Simulation summary

With DFT-HSE06, we obtain for caesium trifluoride (CsF3) (#205) a calculated direct band gap of 4.54 eV. Calculations on K4OBr2 (#139) with DFT-HSE06 yield a calculated band-gap energy of 2.2 eV. Calculations on WAs (#109) (lattice parameters set to NbAs values) with MS2 yield a calculated band-gap energy of 0.0 eV. Calculations on rock salt zinc monoxide (#225) with DFT-HSE06 yield a calculated direct band gap of 3.96 eV. Experimentally, ZnO (P63mc) has a band gap of 3.37 eV (300 K). Calculations on LaNb2Ga4 (#139) (ISPIN = 1) with DFT-r2SCAN yield a B0 of 116 GPa. With RPBE, we obtain for ThU3Al8(0001) (#160) an Ead of H using RPBE of -0.38 eV. With PBEsol+DMFT at 600 K with a fixed double counting, we obtain for KTi2OTe2 (#123) (double counting: fixed, kelvin: 600) a minimum of the magnetic-ion character at the VBM and at the CBM (DMFT, 0 if gapless or if the gap is set by a wide band) of 0.0 %. With r2SCAN+rVV10, we obtain for InGa2Se3 (Cmcm) a density ρ of 5.19 g cm⁻³, an energy relative to competing phases of 12 meV per atom and a cohesion energy of 3.46 eV/atom. With GLLB-SC, we obtain for wurtzite aluminium nitride (#186) (+1% (10-10) biaxial strain) a CBM effective mass of 0.32 m_0. Calculations on antifluorite dilithium sulfide (#225) with DFT-PBE yield a calculated Eg (direct) of 4.241 eV. With DFT-PBEsol, we obtain for Sc2GaN3 (#139) ([001] axis strained uniaxially by -4.5%) a unit-cell edge length a of 3.168 Å, a length of lattice vector c of 12.54 Å, a density ρ of 5.320 g cm⁻³, an average nearest-neighbor distance ⟨dNN⟩ of 2.050 Å, a distance from scandium to the closest atom in its first coordination shell of 2.055 Å and a maximum first-shell bond length around scandium of 2.240 Å. With PBE+rVV10L, we obtain for B1 calcium monotelluride (-2% (111) biaxial strain) a calculated band-gap energy of 1.3 eV. When unstrained CaTe (Fm-3m) is measured, the optical gap is 4.1 eV. Calculations on Mn15CrO24 (#148) with r2SCAN+U yield a density ρ of 4.95 g cm⁻³ and an energy relative to competing phases of 2 meV per atom. Calculations on AgTmTe2 (#164) with strained cells' stresses (PBEsol) yield an AMSET input longitudinal modulus of 90 GPa. Calculations on Ta3WO6 (P-1) with DFT-r2SCAN yield a formation energy of -2.4 eV/atom. Calculations on CsMgF3 (Pm-3m) with DFT-HSE06 yield a calculated direct band gap of 9.12 eV. With PBE+SOC, we obtain for rock salt tin monotelluride (#225) (-1% (110) biaxial strain) a V/N of 33 Å³ per atom. Experimentally, unstrained SnTe (Fm-3m) has a volume of 31.45 Å³/atom (diffraction). With PBEsol+DMFT at 600 K with a fixed double counting, we obtain for spinel tricobalt tetraselenide (double counting: fixed, kelvin: 600) a minimum of the magnetic-ion character at the VBM and at the CBM (DMFT, 0 if gapless or if the gap is set by a wide band) of 0.0 %. With DFT-r2SCAN, we obtain for ScMgCuHg (#216) a density ρ of 7.58 g cm⁻³, a cohesion energy of 2.82 eV/atom and a density of states at the Fermi level of 0.52 per eV per atom. With HSE06, of the electrons alone, at long wavelengths, we obtain for elpasolite cesium sodium yttrium fluoride an optical anisotropy Δn of 0.000 and an index of refraction of 1.460. Calculations on ZrPtSn (#216) with r2SCAN+rVV10 yield a max. Brillouin FOM (n⁷p²/ρv) of 186 10⁻⁹ m² s/kg, a mean refractive index change per unit pressure of -9.24 10⁻³ per GPa, a maximum stress-optic coefficient of 25.29 per TPa and a max. AOFM for longitudinal acoustic waves of 50.64 10⁻¹⁵ s³/kg. With r2SCAN+U, we obtain for NiMn2TiO6 (#146) a calculated direct band gap of 2.13 eV. With DFT-PBEsol, we obtain for the (010) surface of HfTiO4 (P21/m) (5.5 Å film) a surface ionization energy of 7.4 eV. With PBE0@PBE, we obtain for SnSiO4 (#141) a calculated Eg (direct) of 4.877 eV.